First-principles data

| Compound | Space group | Case | observed | Functional | Remark | Result |
|---|---|---|---|---|---|---|
| triclinic C7H14Ag2N4S2 | P-1, No. 2 | - | - | r²SCAN+rVV10 shifted to the HSE06 gap | - | n at 589 nm along the indicatrix axis 22° from the crystallographic c axis 1.74; 589 nm refractive index along an indicatrix axis inclined at 12° to b 1.75; refractive index n at 21° from [100] (λ = 589 nm) 2.05 |
| GaPO4 | C2221 | - | density 3.26 g/cm³ (orthorhombic (pseudotetragonal), metastable modification, X-ray density) | r2SCAN | - | E_hull 8 meV/atom; atomisation energy per atom 5.24 eV/atom; density 3.27 g cm⁻³ |
| orthorhombic KTiF5 | Immm, No. 71 | - | - | PBEsol | doubtful | electron band mass 3.89 m₀ |
| Sr7Hf(BO3)6 | R-3 | B vacancy, in the growth that favours it most | - | r²SCAN with HSE06 band edges | further charges may be stable | E_f(q = +2, EF = E_VBM) 1.19 eV; E_f(q = +1, EF = E_VBM) 1.80 eV; E_f(q = 0, EF = E_VBM) 3.29 eV; E_f(q = -1, EF = E_VBM) 5.66 eV; E_f(q = -2, EF = E_VBM) 8.94 eV; E_f(q = -3, EF = E_VBM) 12.02 eV |
| trigonal SrRu2O6 | P-31m, No. 162 | +1.6% biaxial strain in the (10-10) plane | unstrained SrRu2O6 (layered hexagonal, Ru honeycomb, P-31m): highest zone-centre phonon 632.5 cm⁻¹ (powder, 300 K, polarized Raman) | optB88-vdW | without LO-TO splitting | maximum zone-center phonon frequency (no LO-TO splitting) 627 1/cm |
| rock-salt CaSe | Fm-3m | Br on Se's site, in the growth that favours it most | - | r²SCAN+rVV10 with HSE06 band edges | - | E_f(q = +1, EF = E_VBM) -2.73 eV; E_f(q = 0, EF = E_VBM) 0.19 eV |
| tetragonal K2LiAgTeSe | P4/nmm, No. 129 | (100)-oriented surface | - | r2SCAN | - | surface energy 0.35 J/m2 |
| monoclinic KNaCoBr4 | P21/m, No. 11 | - | - | r²SCAN+U+rVV10 | - | electric field gradient Vzz at K -0.94 ×10²¹ V/m²; electric field gradient asymmetry η at the potassium nucleus 0.24; magnitude of the K quadrupole coupling constant 1.38 MHz; K NQR frequency ν_NQR (highest line) 0.694 MHz; electric field gradient Vzz at Na -0.41 ×10²¹ V/m²; electric field gradient asymmetry η at the sodium nucleus 0.97 |
| monoclinic Ti2Ta5W | C2, No. 5 | - | - | EAM (force field) | - | bulk modulus B0 175 GPa |
| orthorhombic ScSI | Pmmn, No. 59 | temperature: 300 | - | r²SCAN+rVV10 | - | highest directional κL at 300 K (r2SCAN+vdW) 6.8 W m⁻¹ K⁻¹; isotopically pure average lattice thermal conductivity at 300 K (r2SCAN, BTE) 4.22 W m⁻¹ K⁻¹; four-phonon scattering fraction for heat-carrying modes at 300 K from the Boltzmann transport equation with r2SCAN 14.0 %; MFP below which phonons contribute 50% of κ_lat at 300 K (r²SCAN, BTE) 16.6 nm; κL along a at 300 K (BTE, r2SCAN) 6.82 W m⁻¹ K⁻¹; κL along b at 300 K (r2SCAN, phonon BTE) 5.10 W m⁻¹ K⁻¹ |
| YCo4Sn12 | Im-3 | - | - | r2SCAN | - | average Y Bader charge 1.58 e; average Co Bader charge -0.55 e; average Sn Bader charge 0.05 e |
| orthorhombic RbCu2VS4 | Ama2, No. 40 | - | - | r²SCAN + SOC | The undoped crystal's own electrons and holes change the coefficient by 10 μV/K or more up to 10¹⁸ per cm³ at 900 K, and the second set's often at heavier doping and lower temperature too. Those values hang on the gap, and on giving electrons and holes the same relaxation time. r2SCAN usually makes a gap too narrow | Seebeck tensor component Saa at 600 K without doping 1008 μV K⁻¹; Seebeck tensor component Saa at 900 K without doping 698 μV K⁻¹; intrinsic Scc(600 K) 560 μV K⁻¹; intrinsic Scc(900 K) 442 μV K⁻¹ |
| CaLaPH2 | Cmcm | - | - | HSE06 | - | calculated smallest direct gap 1.11 eV; calculated band gap including spin-orbit coupling 1.06 eV |
| monoclinic Y4Se5S | C2/m, No. 12 | - | - | r²SCAN+rVV10 shifted to the HSE06 gap | - | calculated absorption onset energy minus bandgap 1.98 eV; E_onset (direct absorption, α = 10/μm) 3.17 eV; direct optical absorption coefficient α at λ = 589 nm 0.19 per μm; ideal PCE at 0.5 μm absorber thickness (direct transitions only) 3.6 % |
| P4/nmm LaOF(100) on C2/m Ga2O3(100) | - | - | - | r²SCAN+rVV10 with HSE06 band edges | - | ΔEv (LaOF relative to Ga2O3) 0.547 eV; ΔEc (LaOF relative to Ga2O3) 2.77 eV |
| monoclinic Ca2HfZrP4 | P2/m, No. 10 | - | - | PET-MAD-S 1.6 (machine-learned potential) | - | E_form -1.47 eV/atom |
| tetragonal NdCu9Al2 | I41/amd, No. 141 | - | - | r2SCAN | - | average imaginary part of the interband relative permittivity (800–2500 nm) 53 |
| CsAsF6 | R-3m | - | - | HSE06@PBE | - | calculated bandgap energy 7.57 eV |
| TlTmCdCl6 | P-31c | - | - | r²SCAN+rVV10 | - | nearest-neighbour Tm–Cl distance 2.60 Å; nearest-neighbour Cd–Cl distance 2.63 Å; nearest-neighbour Tl–Cl distance 3.15 Å |
| YRu2Si2 | I4/mmm | - | - | r2SCAN | - | nearest-neighbour Ru–Si distance 2.36 Å; nearest-neighbour Y–Ru distance 3.17 Å |
| orthorhombic Mg2ZnO3 | Cmc21, No. 36 | Al_Mg defect, in the growth that favours it most | - | r²SCAN with HSE06 band edges | - | formation energy with the Fermi level at midgap -0.97 eV |
| trigonal ZnTiTeO6 | P-31c, No. 163 | at 600 K | - | r2SCAN | - | upper cut-off frequency enclosing 50% of the integrated spectral thermal conductivity κ(ω) 76 1/cm; upper cut-off frequency enclosing 90% of the integrated spectral thermal conductivity κ(ω) 366 1/cm |
| orthorhombic U (elemental uranium) | Cmcm, No. 63 | - | - | r2SCAN | - | absorption cross section per unit volume of a small sphere in water from 400 to 700 nm 7.0 μm²/μm³; absorption cross section per unit volume of a small sphere in water from 700 to 1350 nm 2.2 μm²/μm³ |
| orthorhombic CdSeO4 (cadmium selenate) | Pmn21, No. 31 | - | - | r2SCAN | - | highest polar LO phonon frequency 949 1/cm |
| monoclinic Cu2TiTe3 | C2/m, No. 12 | Nb_Ti defect | - | r²SCAN with HSE06 band edges | further charges may be stable | transition level ε(+/0) measured from the VBM 0.26 eV; transition level ε(+/0) measured down from the CBM 0.13 eV |
| W(110) in contact with HfN(110) | - | - | - | r²SCAN+rVV10 | - | separation work 4.34 J/m2; work of adhesion (limited to the metal's work of cohesion) 4.34 J/m2; contact angle θ 83.7 degrees; interfacial distance 2.23 Å |
| orthorhombic LiAc4PtO8 | Cmmm, No. 65 | - | - | r2SCAN | - | mean Bader atomic volume of lithium 3.9 Å³; mean Bader atomic volume of platinum 19.1 Å³; mean Bader atomic volume of actinium 21.3 Å³; mean Bader atomic volume of oxygen 14.6 Å³ |
| tetragonal V5Ru2Fe | I4/mmm, No. 139 | - | - | SCAN | - | DOS near EF (about ±0.2 eV) 0.680 states/eV per atom |
| CuRhF5 | C2/c | - | - | r²SCAN+rVV10 | - | nearest-neighbour Cu–F distance 1.91 Å; nearest-neighbour Rh–F distance 1.97 Å |
| CrNb3(PO4)6 | R3 | - | - | r²SCAN+U | - | average Cr vibrational frequency ωav 317 1/cm; average Nb vibrational frequency ωav 272 1/cm; average P vibrational frequency ωav 647 1/cm; average O vibrational frequency ωav 511 1/cm |
| rhombohedral Hf3TiN3 | R3m, No. 160 | - | - | r2SCAN | - | density 11.77 g cm⁻³; mean nearest-neighbour distance 2.200 Å; length of lattice vector a 3.138 Å; unit-cell edge length c 31.04 Å; avg. NN distance at the Ti site (6 neighbors) 2.165 Å |
| orthorhombic Ni6CuB2 | Immm, No. 71 | - | - | r2SCAN | - | mean Bader atomic volume of nickel 10.1 Å³; mean Bader atomic volume of copper 10.2 Å³; mean Bader atomic volume of boron 6.9 Å³ |